What is the electron affinity of yttrium (Y)? It is 0.31 eV.

The electron affinity of lithium (Li) is 0.62 eV.

What is the electron affinity of beryllium (Be)? It is zero or negative, since the atom doesn't bind an extra electron.

Argon (Ar) has no positive electron affinity: its atomic anion is unbound.